Calculations on ZnZrRh (P4/nmm) with PBEsol+DMFT yield a linear specific heat coefficient γ of 3.450 mJ/(mol K²). With PBEsol+DMFT, we obtain for SnMoSe₄ (Cm) a linear specific heat coefficient γ of 6.906 mJ/(mol K²). With PBEsol+DMFT, we obtain for Ti₃Ag₄ (I4/mmm) a linear specific heat coefficient γ of 22.176 mJ/(mol K²). With PBEsol+DMFT, we obtain for LaYFe₂CGe₂ (Cm) a linear specific heat coefficient γ of 9.765 mJ/(mol K²). With PBEsol+DMFT, we obtain for Ta₃Cr (P4/mmm) a linear specific heat coefficient γ of 14.760 mJ/(mol K²). With PBEsol+DMFT, we obtain for CoPt₃Ni₂(100) (C2/m) (12.9 Å thick) a linear specific heat coefficient γ of 95.34 mJ/(mol K²). Calculations on Y₂IrNi₃ (R-3m) with PBEsol+DMFT yield a linear specific heat coefficient γ of 21.546 mJ/(mol K²). Calculations on Rb₃CrO₄ (I-42m) (in the K₃CrO₄ lattice) with PBEsol+DMFT yield a linear specific heat coefficient γ of 93.76 mJ/(mol K²). Calculations on SrRuO3 (I4/mcm) (-1% uniaxial strain along [001]) with PBEsol+DMFT yield a linear specific heat coefficient γ of 37.695 mJ/(mol K²). In the lab, unstrained SrRuO3 (Pnma) shows a Sommerfeld coefficient of 33 mJ/(mol K²). Calculations on NiBiNO (P4/nmm) (under an applied pressure of 12 GPa) with PBEsol+DMFT yield a linear specific heat coefficient γ of 2.312 mJ/(mol K²). With PBEsol+DMFT, we obtain for the (100) surface of NiS2 (Pnnm) (13.6 Å film) a linear specific heat coefficient γ of 15.174 mJ/(mol K²). Calculations on Ru₄CoAl₅(110) (P4/mmm) (4.2 Å thick) with PBEsol+DMFT yield a linear specific heat coefficient γ of 52.35 mJ/(mol K²). Calculations on ZrV₂WN₂ (Pmma) with PBEsol+DMFT yield a linear specific heat coefficient γ of 7.374 mJ/(mol K²). With PBEsol+DMFT, we obtain for vanadium disulfide (VS2) (R-3m) (in the TaS₂ lattice) a linear specific heat coefficient γ of 19.932 mJ/(mol K²). With PBEsol+DMFT, we obtain for IrNi₄ (I4/mmm) a linear specific heat coefficient γ of 42.575 mJ/(mol K²). Calculations on MoZn₃(111) (Pm-3m) (4.4 Å thick) with PBEsol+DMFT yield a linear specific heat coefficient γ of 16.576 mJ/(mol K²). Calculations on BaPdAs(11-20) (P-6m2) (8.6 Å thick) with PBEsol+DMFT yield a linear specific heat coefficient γ of 4.407 mJ/(mol K²). Calculations on HfRu₂Cd (P4/mmm) with PBEsol+DMFT yield a linear specific heat coefficient γ of 19.764 mJ/(mol K²). Calculations on MnCoB₂ (Pmc2₁) (under an applied pressure of 8 GPa) with PBEsol+DMFT yield a linear specific heat coefficient γ of 15.332 mJ/(mol K²). Calculations on Cr₂PtB₂ (Immm) with PBEsol+DMFT (remark: not the ground state) yield a linear specific heat coefficient γ of 13.675 mJ/(mol K²). Calculations on Cu₃NiSe₄ (P-43m) with PBEsol+DMFT yield a linear specific heat coefficient γ of 13.320 mJ/(mol K²). With PBEsol+DMFT, we obtain for SrPd₂As₂ (Fmmm) a linear specific heat coefficient γ of 4.650 mJ/(mol K²). Experimentally, SrPd2As2 (I4/mmm) has a Sommerfeld coefficient of 6.45 mJ/(mol K²) (at low temperatures, from the normal-state heat capacity, on a single crystal). With PBEsol+DMFT, we obtain for YRu₂P₂ (I4/mmm) a linear specific heat coefficient γ of 4.950 mJ/(mol K²). With PBEsol+DMFT, we obtain for VPtSe₄ (C2/m) a linear specific heat coefficient γ of 32.976 mJ/(mol K²).